Computed values

YSi2 in P6/mmm, +3.6% uniaxial strain along [1-100]
functional: LDA
volume: 18 Å³/atom
lab value: unstrained YSi2 (P6/mmm): volume = 17.71 Å³/atom (diffraction)

Y₆ScInN₈ in No. 10, Zr at the Y position (site 1 of 4), substituted fraction x = 1/12
functional: r²SCAN
lattice constant a: 5.893 Å
lattice constant b: 3.396 Å
lattice constant c: 11.19 Å
mean distance from the doped site to its 6 nearest neighbours: 2.295 Å
change in volume per atom: -1.448 %

SnNb₂Te₄ in No. 14
functional: r2SCAN+rVV10
density: 6.91 g/cm³
energy above competing phases: -40 meV/atom
cohesive energy: 4.38 eV/atom

Mo17O47 in P1
functional: HSE06
sizes of the largest moments within atomic spheres (Mo): 0.87 μB